## ZrIrSn (space group P-62c)
rev-vdW-DF2 results
a: 7.359 Å
c: 7.349 Å
experiment: a = 7.321, c = 7.322 Å (single crystal, single-crystal X-ray diffraction)